crystal	space group	system	functional	remark	atomic volume [Å³/atom]	expt.
tetragonal RhSbO4	#109	-	DFT (r2SCAN)	-	11.2	-
rhombohedral ZnHfO3	#148	-	PET-OMat-S (machine-learned potential)	-	11.9	-
trigonal MgBe5S2Te4	#156	ε_[0001] = +1.5%, uniaxial	PBEsol+D3(BJ)	-	20.4	-
ZnGeO3 ilmenite	-	-	HSE03	-	9.9	-
trigonal SrRhO6Cl	#149	-	DFT (r2SCAN)	doubtful: two programs disagree under PBEsol	12.7	-
rhombohedral Zn3InAlSeS5	#146	-	DFT (PBEsol)	-	21.5	-
trigonal ordered In0.25Al0.75P0.75As0.25	#156	-	r2SCAN+D3(BJ)	-	22.1	-
hexagonal Y2O2S	P-3m1	-	r2SCAN+rVV10	-	16.3	-
Y2Pd4Zn5	Fmmm	-	DFT (r2SCAN)	-	17.8	-
RbTb(SeO4)2	P-3	-	DFT (r2SCAN)	-	17.9	-
tetragonal MoCo	#123	-	DFT (r2SCAN)	-	13.1	-
B2 LuIr	Pm-3m	-	DFT (r2SCAN)	-	18.6	volume = 18.46 Å³/atom (diffraction)
hexagonal Nb2W3C2N3	#187	-	DFT (r2SCAN)	-	10.6	-
tetragonal La2O	#123	-	SevenNet-0 (machine-learned potential)	-	24.0	-
GeSi3	Pmmn	-	PET-OMAD-S (machine-learned potential)	-	20.6	-
trigonal Ga2Ti43O22	#156	-	DFT (r2SCAN)	-	12.3	-
hexagonal Mg2Pd3In3	#193	-	DFT (r2SCAN)	-	18.5	-
monoclinic Ca3USc2P6	#12	-	DFT (r2SCAN)	-	22.0	-
Ag5InSb	P4/mmm	-	r2SCAN+rVV10	-	20.0	-
rhombohedral AuAlS2	#166	+1% (0001) biaxial strain	PET-MAD-S 1.6 (machine-learned potential)	-	19.8	-
monoclinic HgH2F3	#11	-	r2SCAN+rVV10	-	11.7	-
monoclinic Sn3GeSi8	#8	-	DFT (r2SCAN)	-	25.3	-
monoclinic CsAcGeO4	#11	-	DFT (r2SCAN)	-	20.6	-
trigonal CoNi4Al5	#156	at p = 2 GPa	EAM (force field)	-	12.4	-